Calculated properties

With r²SCAN+rVV10, we obtain for ZnIn$_{2}$GeAs$_{4}$ (space group I$\bar{4}$2m, #121) a cell volume per atom of 25.1 Å^3/atom. Calculations on Sr$_{5}$PtC$_{2}$S$_{2}$ (space group C2/m, #12) with r2SCAN meta-GGA yield a cell volume per atom of 28.2 Å^3/atom. Calculations on RbTl$_{2}$F$_{8}$ (rubidium thallium fluoride) (space group C2/m, #12) with r2SCAN meta-GGA yield a cell volume per atom of 14.6 Å^3/atom. Calculations on Ba$_{2}$AgAsS (space group P6$_{3}$/mmc, #194) with r²SCAN+rVV10 yield a cell volume per atom of 29.5 Å^3/atom. With rev-vdW-DF2, we obtain for FeNiCl$_{6}$ (iron nickel chloride) (space group P$\bar{3}$1m, #162) (remark: doubtful) a cell volume per atom of 21.4 Å^3/atom. Calculations on KLi$_{2}$AcAs$_{2}$ (potassium lithium actinium arsenide) (space group C2/m, #12) with PET-MAD-S 1.6 (machine-learned potential) yield a cell volume per atom of 25.7 Å^3/atom. Calculations on MnNi$_{12}$Ge$_{3}$ (manganese nickel germanide) (space group P4/mmm, #123) with r2SCAN meta-GGA yield a cell volume per atom of 11.1 Å^3/atom. Calculations on hexagonal close-packed Lu with MS2 yield a cell volume per atom of 28.0 Å^3/atom. Experiment gives Lu (P63/mmc) a volume of 29.50 Å³/atom (diffraction). With r²SCAN+rVV10, we obtain for Nb$_{2}$Ni$_{4}$Al$_{3}$Ge$_{3}$ (niobium nickel aluminum germanide) (space group I4/mmm, #139) (external pressure of 10 GPa) a cell volume per atom of 12.6 Å^3/atom. With r²SCAN+rVV10, we obtain for Tl$_{2}$HgS$_{4}$ (thallium mercury sulfide) (space group Pnma, #62) a cell volume per atom of 24.9 Å^3/atom. Calculations on the Ti-Ta-Pt compound Ti$_{2}$TaPt$_{3}$ (space group Imma, #74) with r2SCAN meta-GGA yield a cell volume per atom of 15.6 Å^3/atom. With r2SCAN meta-GGA, we obtain for HfVSi (hafnium vanadium silicide) (space group P4/nmm, #129) a cell volume per atom of 15.8 Å^3/atom. With AM05, we obtain for FeTe2O5Br (space group P21/c) a cell volume per atom of 16.9 Å^3/atom. Measurements on FeTe2O5Br (P21/c) find a volume of 16.67 Å³/atom (291 K, diffraction). Calculations on AlAs (aluminum arsenide) with GFN1-xTB (tight binding) yield a cell volume per atom of 21.7 Å^3/atom. As measured, it has a volume of 22.67 Å³/atom (diffraction). With vdW-DF2, we obtain for the Ce-Pd-Bi compound Ce$_{3}$Pd$_{3}$Bi$_{4}$ (space group I$\bar{4}$3d, #220) a cell volume per atom of 28.9 Å^3/atom. Calculations on TiSiC$_{2}$ (space group P3m1, #156) with OFR2 yield a cell volume per atom of 11.7 Å^3/atom.